Calculated properties

Task: estimate the r2SCAN+rVV10 result for Sr2ZnSbP (space group Cmc21) (at 300 K).
Answer: κL,a 3.5 W/m·K, lattice thermal conductivity κl in the b direction 1.5 W/m·K and phonon thermal conductivity parallel to c 1.7 W/m·K

Q: What does r2SCAN+rVV10 give for C16H10AuN6NaS6 (space group P21/c)?
A: The distance to the convex hull is 224 meV per atom, the cohesion energy is 4.95 eV per atom, the mass per unit volume is 2.20 g cm⁻³ and the formation energy with SOC is 0.019 eV per atom.

Q: What does r2SCAN+rVV10 give for the HfSi(110) [Pnma]/VNi3(101) [I4/mmm] interface?
A: The ideal work of separation (W_sep) is 4.54 J/m², the shortest interatomic distance across the interface is 2.16 angstrom and the work function of HfSi minus that of VNi3 is -0.830 eV.

Task: estimate the r2SCAN+U result for Ac3AgCo2O9 (space group Cc).
Answer: distance to the convex hull 54 meV per atom, mass per unit volume 9.11 g cm⁻³ and formation energy with SOC -2.333 eV per atom

Task: estimate the r2SCAN+rVV10 result for the 119Sn Mössbauer spectrum of SnSb (space group Cmcm).
Answer: Sn Mössbauer isomer shift with respect to CaSnO3 or SnO2 2.40 mm/s, quadrupole splitting ΔEQ of Sn -0.53 mm/s, Sn-site Vzz 6.04 ×10²¹ V/m² and quadrupole asymmetry parameter for tin 0.62

Task: estimate the r2SCAN-L result for Al3GaP2As2 (space group Amm2).
Answer: calculated minimum direct energy gap 1.729 eV

Task: estimate the r²SCAN result for substitutional Ge on the Si site complexed with substitutional Al on the Si site in 4H-SiC.
Answer: complex binding energy for (Al_{Si}-Ge_{Si})′ from Al_{Si}′ + Ge_{Si}^{×} (positive means attraction) -0.05 eV

Task: estimate the r2SCAN+rVV10 result for P-3m1 Ni2In3(01-11) on Fm-3m TiN(100).
Answer: ideal work of separation (W_sep) 1.66 J/m², shortest interatomic distance across the interface 1.93 angstrom and work function of Ni2In3 minus that of TiN 1.44 eV

Q: What does GGA-PBEsol give for α-GaN (+3% biaxial strain in the (10-10) plane) (remark: without LO-TO splitting)?
A: The highest Γ-point phonon frequency is 632 cm⁻¹.
In experiments on unstrained GaN (P63mc), the highest zone-centre phonon is 692 cm⁻¹ (300 K, inelastic x-ray scattering).

Task: estimate the r²SCAN result for Sr7Nb6O21 (space group R-3).
Answer: 450 nm reflectance 12 %, 550 nm reflectance 9 %, 633 nm reflectance 6 % and 650 nm reflectance 6 %

Q: What does r2SCAN with spin–orbit coupling give for Co17Ni12 (space group I-43m)?
A: The spin magnetisation is 1.49 T.

Task: estimate the r2SCAN+rVV10 result for Fm-3m CaF2(111) on Fm-3m HgF2(111).
Answer: ideal work of separation (W_sep) 1.17 J/m², shortest interatomic distance across the interface 2.32 angstrom and dipole-induced potential shift at the interface -0.204 eV